* Ti₂BiNaO₆ (No. 25): RS-DDH computed band gap 4.87 eV [experiment: Bi0.5Na0.5TiO3 (rhombohedral perovskite, R3c): band gap 3.3 eV]
* C14 Laves phase Cr₂Ti: DFT-HSE06 computed band gap 0.00 eV
* Ti2NiRuSb2 (I-42d): DFT-r2SCAN elastic constant (C11) 241 GPa, elastic constant (C12) 102 GPa, elastic constant (C13) 102 GPa, elastic constant (C33) 239 GPa, elastic constant (C44) 69.3 GPa, elastic constant (C66) 68.3 GPa
* Pd₃Y₄ (No. 220): DFT-r2SCAN net moment 0.00 μB per atom
* LaScAu4Zn2 (R-3m): DFT-r2SCAN absorption of a small sphere in water (400 to 700 nm) 25 μm²/μm³, absorption of a small sphere in water (700 to 1350 nm) 3.9 μm²/μm³
* Ni₁₂Tm₂P₇ (No. 174): DFT-r2SCAN nearest neighbours (Ni–P) 2.13 Å, nearest neighbours (Tm–P) 2.83 Å
* Cs₄GeCl₆ (No. 167): r2SCAN+rVV10 shifted to the HSE06 gap onset of direct absorption at 1 per μm 4.79 eV, computed onset above band gap 0.05 eV, onset of direct absorption at 10 per μm 5.01 eV, direct absorption at 589 nm 0.00 per μm, efficiency of an ideal solar cell 0.5 μm thick by direct absorption 0.0 %
* MgAlBO4 (Pnma): DFT-HSE06 computed least direct gap 8.38 eV
* quadruple perovskite Mn₇BiO₁₂ (No. 8), neutral O vacancy (VO) (site 4 of 8), 40-atom cell, μi = μi(pure element): DFT-PBEsol defect formation energy 3.93 eV
* Sr2GeO4 (Fddd), Ge vacancy, in the growth that favours it most: r2SCAN with HSE06 band edges (remark: further charges may be stable) formation energy with Fermi level at valence band top (charge +3) 0.81 eV, formation energy with Fermi level at valence band top (charge +2) 1.27 eV, formation energy with Fermi level at valence band top (charge +1) 2.53 eV, formation energy with Fermi level at valence band top (charge 0) 4.83 eV, formation energy with Fermi level at valence band top (charge -1) 8.12 eV, formation energy with Fermi level at valence band top (charge -2) 11.23 eV
* ZrPo (No. 194): DFT-r2SCAN mean interband ε2 from 800 to 2500 nm 37
* Co2Se (Cmcm): r2SCAN+rVV10 width of hyperbolic range 0.00 eV, mean interband ε2 from 800 to 2500 nm 22
* Pd₈Ta(100) (No. 139), 16.5 Å thick: r2SCAN+SOC (remark: doubtful: it includes the strain energy of another functional's geometry) surface energy 1.94 J/m²
* AuPd₉Sb₂ (No. 123): DFT-r2SCAN bulk modulus 165 GPa
* Al₂Fe₃Si₃O₁₂ (No. 9): r2SCAN+U and HSE06 elastic constant (C11) 307 GPa, elastic constant (C12) 114 GPa, elastic constant (C13) 118 GPa, elastic constant (C22) 312 GPa, elastic constant (C23) 114 GPa, elastic constant (C33) 308 GPa
* Co₈Fe (No. 139): PBEsol+DMFT at 600 K with a fixed double counting magnetic ions' share of the states at the poorer edge of the gap by DMFT, taken as 0 if there is no gap or a wide band sets it 0.00 %